First-principles data

Within revTPSS, hcp Ho (P63/mmc) is found to have an orientation-averaged shear modulus G of 29.4 GPa, an aggregate Young's modulus of 72.1 GPa, a ν (polycrystalline) of 0.228, a C11 of 80.1 GPa, a C12 of 22.2 GPa and a C13 of 25.2 GPa. In the lab, it shows a shear modulus of 26.4 GPa (single crystal, Hill average of measured single-crystal constants), a Young's modulus of 67 GPa (298 K), a Poisson's ratio of 0.231 (298 K), a C11 of 76.5 GPa (single crystal), a C12 of 26 GPa (α, hcp, single crystal, 300 K, adiabatic) and a C13 of 21.5 GPa (hcp, 300 K).
Within r2SCAN+U, PuPbNa2Cl8 (P2/m) is found to have a V_zz at the Na nucleus of 0.63 ×10²¹ V/m², an EFG asymmetry parameter η at the Na site of 0.32, a size of the Na NMR quadrupolar coupling C_Q of 1.60 MHz, a highest-frequency Na NQR line of 0.812 MHz, a V_zz at the Pb nucleus of -36.2 ×10²¹ V/m² and an EFG asymmetry parameter η at the Pb site of 0.30.
Within DFT (r2SCAN), Cr2RhPt (Pmm2) is found to have a N(E_F) of 0.74 per eV per atom.
Ag2ZnSiS2Te2 (Cm) was studied in DFT (PBEsol), where its ΔE relative to the Fmm2 configuration equals -18.25 meV atom⁻¹.
Zr2SiAs3 (P-4m2) was studied in DFT (r2SCAN), where its G equals 57.9 GPa, its Young's modulus equals 150 GPa, its negative ratio of transverse to axial strain equals 0.29, its mass density equals 6.49 g/cm³, its incompressibility K equals 120 GPa and its universal anisotropy index A^U equals 1.6.
SmRbS2 (R-3m) was studied in r2SCAN+rVV10 and r2SCAN, where its electron Fröhlich coupling constant equals 2.04, its polaronic binding energy of a conduction electron equals 71 meV, its electron effective mass including polaronic renormalisation equals 0.84 m_e, its valence-band Fröhlich constant equals 2.46, its polaron binding energy E_p (holes) equals 86 meV and its hole-polaron mass m_pol equals 1.4 m_e.
Within DFT (PBEsol), Cd2KCsCl4Br2 (I4/mmm) is found to have a speed of sound (shear waves, polycrystal) of 1.902 km/s and a Debye characteristic temperature from elastic data of 205.4 K.
Within r2SCAN+rVV10, SnU2Rb2Te6 (C2/m) is found to have a splitting between the top valence band and the next same-spin band of 0.00 eV.
melt-quenched amorphous Ge27Si42Te31 was studied in r2SCAN+rVV10 (remark: a learned potential made the glass; this method failed its lab check; its conductivities tend to be low), where its thermal conductivity at 600 K from Allen-Feldman theory equals 0.193 W/m·K.
PbAuSb (P6_3mc) was studied in r2SCAN+rVV10, where its distance between the nearest gold and antimony atoms equals 2.73 Å and its distance between the nearest gold and lead atoms equals 3.05 Å.
The (100) face of β-lead dioxide (P4_2/mnm) (O-terminated, with Pb beneath) was studied in DFT (r2SCAN), where its surface energy σ equals 0.9 J m-2.
Within DFT (r2SCAN), GaMg (Pmma) is found to have an ε_1 at 633 nm of -24 and an absorptive part ε_2 of the complex permittivity for 633 nm light of 13.
melt-quenched amorphous (TiO2)0.773(Nb2O5)0.184(Ta2O5)0.043 was studied in r2SCAN+rVV10 (remark: a learned potential made the glass), where its Cahill-Watson-Pohl minimum thermal conductivity at T = 300 K equals 1.1 W/m·K, its Cahill-Pohl minimum thermal conductivity at high temperature equals 1.2 W/m·K, its longitudinal sound velocity v_l equals 5.64 km/s and its S-wave velocity equals 2.94 km/s.
A Cu self-interstitial (Cu_i) in copper germanium selenide (Cc) was studied in r2SCAN with HSE06 band edges, where its ε(+/0) − E_v equals 0.45 eV and its donor ionization energy (+/0) equals 0.01 eV.
ScFeBa2O5 (P2_1/m) (calculated at 600 K) was studied in r2SCAN+U, where its phonon thermal conductivity equals 1.7 W/m·K, its κ_L (isotopically pure) equals 1.7 W/m·K, its lattice thermal conductivity κ_L for 100 nm grains equals 1.5 W/m·K, its thermal diffusivity α (lattice only) equals 0.66 mm²/s, its isochoric heat capacity Cv equals 2.54 MJ/(m³ K) and its anharmonic phonon line width in % of frequency (heat-capacity-weighted average) equals 7.8.
Within DFT (PBEsol), neutral antisite Te on the Au sublattice in rhombohedral Sn₃AuTe₄ (R3m, #160) (32-atom cell) is found to have a DOS within ~0.4 eV of E_F of 0.312 states/eV per atom.
The (001) face of Mo3Tb2Si4 (P2_1/c) (Mo-terminated, with Tb beneath and, on the other side, Tb-terminated, with 2 Si beneath) was studied in DFT (r2SCAN), where its average surface energy equals 2.19 J m-2 and its directionally averaged mean tensile surface stress f equals 2.2 N/m.
A vacant Cd site (Va_Cd) in Cd4SeS3 (Pmn2_1) (2a position (0, 0.16, 0), optimal growth conditions for forming this defect) was studied in r2SCAN+rVV10 with HSE06 band edges (remark: further charges may be stable), where its defect formation energy at the valence band maximum (q = +4) equals 1.97 eV, its defect formation energy at the valence band maximum (q = +3) equals 1.63 eV, its defect formation energy at the valence band maximum (q = +2) equals 1.41 eV, its defect formation energy at the valence band maximum (q = 0) equals 2.66 eV, its defect formation energy at the valence band maximum (q = -1) equals 3.22 eV and its defect formation energy at the valence band maximum (q = -2) equals 4.30 eV.
Within r2SCAN+rVV10, Sn4GeTe5 (I4) (+1.12% shear strain between [100] and [001]) is found to have a computed bandgap of 0.3 eV.
Within r2SCAN+rVV10, C2H2Cl4 (P2_12_12_1) is found to have a ⟨V_Bader⟩(C) of 7.0 Å3, a ⟨V_Bader⟩(H) of 5.4 Å3 and a ⟨V_Bader⟩(Cl) of 28.6 Å3.
GaCd3In2Zn2Sr2 (C2) was studied in OFR2, where its V/N equals 24 Å³/atom.
Within DFT (r2SCAN), GaPdCa (Pnma) (spin-orbit: if heavy) is found to have a line resistivity at 8 nm linewidth and 300 K (square cross-section, r2SCAN with any spin-orbit coupling correction) of 35.2 micro-ohm cm.
Within HSE06 with spin–orbit coupling, electrons in LiCaGaF6 (P-31c) is found to have a highest power factor normalised by the relaxation time at 300 K of 3.1 ×10¹⁰ W/(m K² s).
AlZr3N (Cmcm) was studied in DFT (r2SCAN), where its linear thermal expansion coefficient α_a at 300 K equals 4.6 ppm/°C, its thermal expansion coefficient along the b axis at 300 K equals 9.6 ppm/°C and its c-axis CTE at 300 K equals 6.0 ppm/°C.